{"formula": "Al3 As5 Ga3 P1", "sg": "P1", "xc": "r²SCAN", "unit-cell edge length a [Å]": 3.987, "lattice parameter b [Å]": 6.907, "c-axis length [Å]": 10.54}
{"formula": "Sc2O3", "sg": "R-3c", "xc": "PBE0", "volume [A^3/atom]": 11.6, "experimental value": "Sc2O3 (Ia-3): volume = 11.96 Å³/atom (diffraction)"}
{"formula": "Pd9 Sc2 Te1", "sg": "P4/mmm", "xc": "r²SCAN", "Sc 3d PDOS at E_F (states/eV/Sc atom)": 0.35, "Pd 4d PDOS at E_F (states/eV/Pd atom)": 0.38, "Te 5s PDOS at E_F (states/eV/Te atom)": 0.041, "Te 5p PDOS at E_F (states/eV/Te atom)": 1.01}
{"formula": "Ge2 Mg1 Se3", "sg": "Immm", "xc": "r²SCAN+SOC", "remark": "The undoped crystal's own electrons and holes change the coefficient by 10 μV/K or more up to 10¹⁹ per cm³ at 900 K, and the second set's often at heavier doping and lower temperature too. Those values hang on the gap, and on giving electrons and holes the same relaxation time. r2SCAN usually makes a gap too narrow. HSE06 gives these bands a gap of 0.88 eV", "Seebeck coefficient at zero doping and 600 K with 1/τ(E) ∝ DOS(E) [μV/K]": 368, "Seebeck coefficient at zero doping and 900 K with 1/τ(E) ∝ DOS(E) [μV/K]": 284}
{"formula": "Cd1 Ni1 O4 Sn1", "sg": "Imma", "xc": "HSE06", "calculated smallest direct band-gap energy E_g,dir [eV]": 2.08, "calculated band gap with SOC [eV]": 2.08}
{"formula": "Al1 Ta2 Zn3", "sg": "P6_3/mmc", "xc": "r²SCAN", "mean ε2 over 800–2500 nm (interband only, no Drude term)": 32}
{"formula": "Nb1 Ni12 Sn3", "sg": "P4/mmm", "xc": "r²SCAN", "mean Bader charge on niobium atoms [e]": 1.29, "mean Bader charge on nickel atoms [e]": -0.25, "mean Bader charge on tin atoms [e]": 0.55}
{"formula": "Be1 F4 H4 Li1 N1", "sg": "Pna2_1", "case": "positive charge carriers (holes)", "xc": "HSE06+SOC", "remark": "The holes are so heavy that they may hop rather than move in bands, which the calculation assumes", "thermopower S with 1e+18 carriers/cm³ at room temperature [μV/K]": 795, "thermopower S with 1e+19 carriers/cm³ at room temperature [μV/K]": 596, "thermopower S with 1e+20 carriers/cm³ at room temperature [μV/K]": 398, "thermopower S with 1e+21 carriers/cm³ at room temperature [μV/K]": 202}
{"formula": "Br9 Cs3 Mg1 Tl2", "sg": "P-3m1", "xc": "r²SCAN+rVV10", "electronic density of states at the Fermi level N(E_F) [per eV per atom]": 0.038}
{"formula": "As3 Ga3 In2 S3", "sg": "Pmm2", "xc": "r²SCAN+SOC", "electrical conductivity per relaxation time σ/τ of the undoped material at 900 K [×10¹⁸ per Ω m s]": 0.0026}
{"formula": "Ba2 Hf1 O6 Th1", "sg": "I4/m", "xc": "r²SCAN", "mean Bader charge on barium atoms [e]": 1.57, "mean Bader charge on thorium atoms [e]": 2.67, "mean Bader charge on hafnium atoms [e]": 2.69, "mean Bader charge on oxygen atoms [e]": -1.42}
{"formula": "P4/nmm LaOF(001) on Im-3m Fe(100)", "xc": "r²SCAN+rVV10", "remark": "an idealized interface; this method failed its lab check", "frozen-ion A/C of the interface [m²/F]": -0.8, "additional equivalent oxide thickness (EOT) with clamped ions [Å]": -0.3}